DFT results

With LDA, we obtain for Rb$_2$MnCl$_6$ (space group Fm-3m) (noncoplanar tetrahedral spin state) a maximum spin magnetic moment on a single atom of 2.685 Bohr magnetons and a ΔE vs. the calculation with initially parallel spins of -11.34 meV per Mn atom.
With M06-SX, we obtain for CsRb$_3$RhO$_4$ (space group Cm) a maximum spin magnetic moment on a single atom of 1.781 Bohr magnetons and a median ħω of optical transitions of 8.430 eV.
Calculations on cubic perovskite BaVO$_3$ (uniaxial strain ∥ [111]: +1.5%) with LDA (remark: doubtful) yield a maximum spin magnetic moment on a single atom of 0.004 Bohr magnetons.
With HSE06, we obtain for ZnVAlO$_4$ (space group Imma) a maximum spin magnetic moment on a single atom of 1.652 Bohr magnetons.
Calculations on CuC$_4$N$_2$H$_4$Cl$_2$ (space group C2/m) (1.5 GPa) with rVV10 yield a maximum spin magnetic moment on a single atom of 0.541 Bohr magnetons.
Calculations on VO$_3$ (space group C2/m) with LDA+U (remark: doubtful: the moment doesn't fit the electron count, so bands are partly filled on this k-mesh) yield a maximum spin magnetic moment on a single atom of 0.202 Bohr magnetons.
Calculations on Cu2CoTiSe4 (space group I-42m) with revTPSS yield a maximum spin magnetic moment on a single atom of 2.213 Bohr magnetons.
With HSE06, we obtain for manganese disulphide (MnS$_2$) (space group R-3m) (biaxially strained by +3.6% in the (0001) plane, cell otherwise fixed) a maximum spin magnetic moment on a single atom of 3.547 Bohr magnetons. When unstrained MnS2 (Pa-3) is measured, the ordered moment is 5 μB (for Mn, 4.2 K).
With HLE17, we obtain for Ba$_2$UMnO$_6$ (space group Fm-3m) (remark: doubtful) a maximum spin magnetic moment on a single atom of 4.153 Bohr magnetons.
With PBEsol+SOC, we obtain for YMnFeGe$_2$ (space group I-4m2) (remark: doubtful: the result may owe much to the strain of another method's geometry) a maximum spin magnetic moment on a single atom of 2.553 Bohr magnetons.
With mBJ, we obtain for MgMnMo$_2$O$_8$ (space group P2) a maximum spin magnetic moment on a single atom of 4.443 Bohr magnetons.
With HSE03, we obtain for Bi3RuAl2O9 (space group P-3m1) a maximum spin magnetic moment on a single atom of 0.686 Bohr magnetons.
Calculations on RbFeIrAs2 (space group I-4m2) with optB88-vdW+SOC yield a maximum spin magnetic moment on a single atom of 0.547 Bohr magnetons and a maximum on-site orbital magnetic moment (absolute value) of 0.004 Bohr magnetons.
Calculations on BaFeSb$_2$O$_6$ (space group R3) with AK13 yield a maximum spin magnetic moment on a single atom of 3.724 Bohr magnetons.
Calculations on the (11-20) facet of CsCrTe$_2$ (space group R-3m) (d$_{slab}$ = 8.3 Å) with LDA yield a maximum spin magnetic moment on a single atom of 3.713 Bohr magnetons.
Calculations on calcite-type manganous carbonate (uniaxial strain ∥ [0001]: +2%) with mBJ yield a maximum spin magnetic moment on a single atom of 4.602 Bohr magnetons. When unstrained MnCO3 (calcite, R-3c) is measured, the ordered moment is 5 μB (for Mn).
With PBEsol, we obtain for La6IrO12 (space group R-3) (+2.4% uniaxial strain along [0001]) a maximum spin magnetic moment on a single atom of 1.298 Bohr magnetons, an E$_{strain}$ of 4.079 meV atom⁻¹ and a uniaxial stress (tension positive) of 3.380 GPa.
With HSE06, we obtain for a sheet of Mo2VSe6 (space group Cm) (2 layers) a maximum spin magnetic moment on a single atom of 1.331 Bohr magnetons.
With HSE06, we obtain for CuMoF6 (space group R-3) (remark: doubtful) a maximum spin magnetic moment on a single atom of 1.640 Bohr magnetons.
With LDA, we obtain for SrVF$_6$ (space group R-3m) (keeping the BaVF$_6$ lattice) a maximum spin magnetic moment on a single atom of 0.926 Bohr magnetons.
With HSE06, we obtain for Hf$_2$WTiO$_8$ (space group Cmm2) a maximum spin magnetic moment on a single atom of 0.729 Bohr magnetons.
Calculations on NiMoF$_6$ (space group R-3) (uniaxial strain ∥ [0001]: -1.2%) with r²SCAN yield a maximum spin magnetic moment on a single atom of 1.731 Bohr magnetons, an E$_{strain}$ of 0.379 meV atom⁻¹ and a uniaxial stress (tension positive) of -0.771 GPa.
Calculations on Ba2MnMoO6 (space group Fm-3m) with HSE06 yield a maximum spin magnetic moment on a single atom of 4.445 Bohr magnetons. When it is measured, the ordered moment is 3.87 μB (for Mn, 1.5 K, neutron powder diffraction).
With AM05, we obtain for caesium hexafluoroosmate(V) (CsOsF$_6$) (space group R-3m) (uniaxial strain ∥ [1-100]: +1%) a maximum spin magnetic moment on a single atom of 1.954 Bohr magnetons, an E$_{strain}$ of 0.111 meV atom⁻¹ and a uniaxial stress (tension positive) of 0.197 GPa.